In experiments on FeSi (Pm-3m), the bulk modulus is 225 GPa (powder, experimental equation of state to 67 GPa). In experiments on FeSi (P213), the shear modulus is 116.5 GPa (ultrasonic interferometry with synchrotron X-rays), the Young's modulus is 310 GPa and the density is 6.1 g/cm³. When FeSi (iron monosilicide) in #221 is calculated with r2SCAN, the shear modulus G is 138 GPa, the E-modulus is 355 GPa, the Poisson ratio (ν) is 0.28, the density ρ is 6.87 g/cm3, the bulk modulus (K) is 273 GPa and the universal elastic anisotropy index is 0.33.
When Hf4GaGeC2 in #187 is calculated with r2SCAN, the shear modulus G is 109 GPa, the E-modulus is 266 GPa, the Poisson ratio (ν) is 0.22, the density ρ is 11.4 g/cm3, the bulk modulus (K) is 157 GPa and the universal elastic anisotropy index is 0.02.
When K2CuTaSe4 in #70 is calculated with r2SCAN, the shear modulus G is 9 GPa and the E-modulus is 24 GPa.
When FeIrPd in P4/nmm is calculated with r2SCAN, the shear modulus G is 95.8 GPa, the E-modulus is 251 GPa, the Poisson ratio (ν) is 0.31, the density ρ is 14.1 g/cm3, the bulk modulus (K) is 220 GPa and the universal elastic anisotropy index is 0.67.
We ran r²SCAN+rVV10 on PbGeSe2 in #6 and found that its shear modulus G is 13 GPa and its E-modulus is 34 GPa.
We ran r²SCAN+rVV10 on KGdTe2 in #166 and found that its shear modulus G is 19.7 GPa, its E-modulus is 48.9 GPa, its Poisson ratio (ν) is 0.24, its density ρ is 5.28 g/cm3, its bulk modulus (K) is 31.2 GPa and its universal elastic anisotropy index is 0.93.
When SrScPt2Ga4 in #38 is calculated with r2SCAN, the shear modulus G is 38.6 GPa, the E-modulus is 101 GPa, the Poisson ratio (ν) is 0.31, the density ρ is 8.93 g/cm3, the bulk modulus (K) is 84.6 GPa and the universal elastic anisotropy index is 1.2.
When Y6C2O2N in #12 is calculated with r2SCAN, the shear modulus G is 84.9 GPa, the E-modulus is 206 GPa, the Poisson ratio (ν) is 0.22, the density ρ is 5.45 g/cm3, the bulk modulus (K) is 121 GPa and the universal elastic anisotropy index is 0.08.